Calculated properties

DFT-HSE06 gives manganese mononitride (P1̄) a theoretical band gap of 1.62 eV.

DD-r2SCANH gives BrClSr (F4̄3m) a theoretical band gap of 7.43 eV.

DFT-HSE06 gives PbSnGe2Te4 (R3m) a theoretical band gap of 0.79 eV.

r2SCAN+rVV10 gives As₂GeLa₆S₃ (C2/m) a theoretical band gap of 0.00 eV.

DFT-HSE06 gives InO₆ScTe (P312) a theoretical band gap of 4.54 eV.

DFT (LDA) gives BeLi₂SiTe₄ (I4̄) a theoretical band gap of 1.51 eV.

DFT-HSE06 gives gallium orthovanadate (C2/m) a theoretical band gap of 3.62 eV.

DFT (LDA) predicts that La₃Pb₃Ru₂ (C2/m) has a theoretical band gap of 0.00 eV.

MS2 predicts that half-Heusler BiLaPd has a theoretical band gap of 0.31 eV. Experimentally, it has a band gap of 0.05 eV (polycrystal, Arrhenius slope of high-temperature resistivity).

DFT-r2SCAN gives Gd2Ir3Ge5 (Ibam) a theoretical band gap of 0.00 eV.

HSEsol+SOC gives GaSc₃Zn₂ (P3̄m1) (biaxially strained by +1.6% in the (0001) plane) a theoretical band gap of 0.00 eV.

r2SCAN+rVV10 gives ZnAu3GaSe4 (P1) a theoretical band gap of 0.81 eV.